formula  space group  case  method  remark  result  observed
SbInO3  Pnma  -  SevenNet-l3i5 (machine-learned potential)  -  min. optical phonon freq. at Γ (imag. as negative) 75.29 1/cm  -
LiGeNO  R3m, rhombohedral  -  SevenNet-l3i5 (machine-learned potential)  -  min. optical phonon freq. at Γ (imag. as negative) 159.6 1/cm  -
Ti₂As₃S  P4mm, tetragonal  -  MACE-MPA-0 (machine-learned potential)  -  min. optical phonon freq. at Γ (imag. as negative) 100.1 1/cm  -
RbAgSb₂S₄  C2, monoclinic  constrained to the RbKSb₂S₄ lattice  HSE06  doubtful: a control may not isolate what it is meant to, or may not be quite as described  min. optical phonon freq. at Γ (imag. as negative) -72.97 1/cm  -
MgInAlO4  Imma  -  PBEsol  -  min. optical phonon freq. at Γ (imag. as negative) 104.4 1/cm; direction-averaged optical dielectric constant 3.634; average κL at room temperature 16.25 W m⁻¹ K⁻¹; mean κ_lat of the monoisotopic crystal at room temperature 16.34 W m⁻¹ K⁻¹; directionally averaged long-wavelength refractive index 1.906  -
Ta2AuAl  P4/mmm  -  HSE06  -  min. optical phonon freq. at Γ (imag. as negative) 90.00 1/cm  -
KLu₂FeSe₆  R3̄, rhombohedral  -  r2SCAN  -  min. optical phonon freq. at Γ (imag. as negative) -49.80 1/cm  -
Ba₂ZrNbO₆  Fm3̄m, cubic  -  LDA  -  min. optical phonon freq. at Γ (imag. as negative) 86.37 1/cm  -
CaZnPb₂As₄  I4̄, tetragonal  -  PET-OMat-S (machine-learned potential)  -  min. optical phonon freq. at Γ (imag. as negative) 34.30 1/cm  -
GeO2  Ibam  -  r²SCAN+D3(BJ)  -  min. optical phonon freq. at Γ (imag. as negative) -94.98 1/cm; direction-averaged optical dielectric constant 2.824; directionally averaged long-wavelength refractive index 1.680  GeO2 (P42/mnm): electronic permittivity 4.4 (along c); GeO2 (quartz, P3121): refractive index 1.735
TiNb₅  C2/m, monoclinic  -  r2SCAN  -  min. optical phonon freq. at Γ (imag. as negative) 108.6 1/cm  -
HOF  P2₁2₁2₁, orthorhombic  at a pressure of 3 GPa  MACE-MPA-0+D3(BJ) (machine-learned potential)  doubtful: it relaxed to a cell whose proportions differ from the given one's by over 8%  min. optical phonon freq. at Γ (imag. as negative) 106.0 1/cm  -